1. monoclinic KCrF3: r2SCAN+U bulk over shear modulus 2.80, longitudinal sound speed 4.92 km/s, transverse sound speed 2.42 km/s, mean sound speed 2.72 km/s, Debye temperature 331 K, minimum lattice thermal conductivity 0.91 W/(m K)
2. tetragonal AgAlGeO4 (I-4): r²SCAN rms displacement at 298 K (Ag, c) 0.164 Å, rms displacement at 298 K (Ag, perpendicular to c) 0.116 Å, rms displacement at 298 K (Al, c) 0.090 Å, rms displacement at 298 K (Al, perpendicular to c) 0.082 Å, rms displacement at 298 K (Ge, c) 0.088 Å, rms displacement at 298 K (Ge, perpendicular to c) 0.085 Å
3. triclinic BC18OF15 (P-1): r2SCAN+rVV10 bulk modulus 13 GPa
4. tetragonal SnS(001) surface (P4/nmm), slab thickness = 5.7 Å: GGA-PBEsol surface ionization energy 4.43 eV [measured: SnS (Pnma): surface ionisation energy 4.71 eV (single crystal, 300 K, XPS)]
5. RbCr3S5 (C2/m), at 300 K: r²SCAN median speed (heat carriers along the best direction) 2.2 km/s, median lifetime (heat carriers along the best direction) 7.3 ps
6. monoclinic K2Tl3InCl6 (C2/m): r2SCAN+rVV10 shifted to the HSE06 gap refractive index at long wavelengths 1.95, electronic permittivity 3.81, refractive index at 589 nm 2.04, birefringence at long wavelengths 0.008, birefringence at 589 nm 0.014, Abbe number 13
7. α′-Ag3In (Pm-3m), -1% uniaxial strain along [111]: LAK density of states within about 0.2 eV of the Fermi level 0.315 states/eV per atom, mean Fermi velocity 12.24 10⁵ m/s
8. monoclinic La2CuGe (P21/m): r²SCAN quadrupole coupling size (Ge) 10.6 MHz, highest NQR line (Ge) 1.74 MHz
9. cubic Zr4Au4AlGa3 (P-43m), +2% uniaxial strain parallel to [001]: r2SCANh theoretical smallest direct gap 1.122 eV, median energy of the optical transitions 3.144 eV
10. triclinic C11H24BrNO2 (P-1): r2SCAN+rVV10 shifted to the HSE06 gap refractive index at 589 nm (at 50° from c) 1.59, refractive index at 589 nm (at 38° from a) 1.62, refractive index at 589 nm (at 40° from c) 1.63
11. RuPd2Pt8 (C2/m): r²SCAN formation energy -0.02 eV per atom
12. monoclinic Sb3Te2Se2(110) surface (C2/m), slab thickness = 12.2 Å: HISS work function 4.26 eV
13. NbWMo4 (Cmmm): r²SCAN theoretical band gap 0.00 eV
14. amorphous HfAl2O5, interstitial Li: HSE (remark: this method failed its lab check; a learned potential made the glass; the carrier often lies away from the defect) standard deviation over sites of the transition level above valence band (+1/0) 0.36 eV
15. orthorhombic ZnBeTe2 (Pmn21), tellurium-on-zinc antisite defect: r2SCAN+rVV10 with HSE06 band edges emission width at 300 K (hole capture at charge -1) 0.46 eV
16. rhombohedral V3N2 (R-3c): r²SCAN rms displacement along one axis at 298 K (V) 0.056 Å, rms displacement along one axis at 298 K (N) 0.060 Å
17. cubic HfNH (F-43m): r²SCAN lowest optical phonon at the zone centre (negative if imaginary) 388.5 cm⁻¹
18. rhombohedral TiS2 (R-3m), P = 2 GPa: r2SCAN+D3(BJ) change in volume -5.041 %
19. rhombohedral GaTlF6 (R-3): r²SCAN density 6.073 g/cm³, mean distance to the nearest neighbour 1.933 Å, lattice constant a 5.088 Å, lattice constant c 14.20 Å, mean distance from the Ga site to its 6 nearest neighbours 1.898 Å
20. tetragonal AgCu2Al4 (I4mm): WC volume 14.8 Å³ per atom
21. monoclinic Tl3CeF7 (Cm): r²SCAN energy above hull 0.0 meV/atom, cohesive energy 4.37 eV/atom, density 6.66 g/cm³, formation energy with spin-orbit coupling -2.834 eV/atom
22. tetragonal PbGe3 (P-4m2): PET-OMat-S (machine-learned potential) shear modulus (Hill average) 23.25 GPa, Young's modulus (Hill average) 59.78 GPa, elastic constant C11 79.28 GPa, elastic constant C12 25.51 GPa, elastic constant C13 35.19 GPa, elastic constant C33 67.59 GPa
23. tetragonal scheelite BiVO4, vanadium self-interstitial: r2SCAN with HSE06 band edges (remark: further charges may be stable) unpaired electrons (charge +5) 0.00, unpaired electrons (charge +3) 2, unpaired electrons (charge +2) 3, unpaired electrons (charge +1) 2, unpaired electrons (charge 0) 3, unpaired electrons (charge -1) 4
24. hexagonal CoGaO3 (P63/mmc): GGA-PBEsol volume 9.6 Å³ per atom
25. orthorhombic SrGa2Te4 (Cccm): HSE06 with spin–orbit coupling undoped Seebeck coefficient (600 K) -306 μV/K, undoped Seebeck coefficient (900 K) -246 μV/K
26. tetragonal Ba4Zn3In (I4/mmm): r²SCAN electrons per atom (filled shells, Ba 5p) 6.0, band centre from the Fermi level (filled shells, Ba 5p) -14.09 eV, electrons per atom (filled shells, Zn 3d) 10, band centre from the Fermi level (filled shells, Zn 3d) -7.24 eV, electrons per atom (filled shells, In 5s) 1.7, band centre from the Fermi level (filled shells, In 5s) -4.98 eV
27. tetragonal Lu10CuAu (I4/mmm), +1.2% uniaxial strain parallel to [001]: r²SCAN (remark: without LO-TO splitting) highest zone-center phonon frequency 119 cm⁻¹
28. cubic Fe (Fm-3m), P = 2.5 GPa: PET-OMAD-S (machine-learned potential) volume 9.8 Å³ per atom [measured: Fe (Fm-3m) at ambient pressure: volume 11.58 Å³/atom (diffraction)]
29. trigonal SrHgNiF6 (P-31c): r2SCAN+U shifted to the HSE06 gap refractive index at 589 nm (across c) 1.58, refractive index at 589 nm (along c) 1.54
30. InGa2BSb3P (Cm), +1% biaxial strain in the (010) plane: PET-OMat-S (machine-learned potential) volume 26.4 Å³ per atom
31. CsRb2KH4 (P4/mmm): DD-RSH-CAM theoretical band gap 4.90 eV
32. Ca2MnF6 (P-3m1), (0001) surface: r²SCAN surface energy 0.45 J/m²